Calculated properties

neodymium thorium sulfide (Nd₂ThS₅) in Pnma, No. 62
functional: r2SCAN
effective mass of holes in the a direction: 0.73 m₀
hole effective mass along c: 0.95 m₀
effective mass of holes in the b direction: 1.6 m₀

intermetallic ZrIrSn in P6̄2c, No. 190
functional: r²SCAN+D3
a-axis length: 7.316 angstrom
c-axis length: 7.358 angstrom
measured: a = 7.321, c = 7.322 Å (single crystal, single-crystal X-ray diffraction)

barium magnesium zinc silicide (Ba₂MgZn₃Si₄) in P4̄m2, No. 115
functional: r2SCAN
Re ε_r at 633 nm wavelength: 9.4
ε″(633 nm): 17

Ir2Pt in Cmcm, Co substituting for Pt, 1 in 12
functional: HSE06
remark: doubtful
net spin magnetisation per cell: 3.703 μB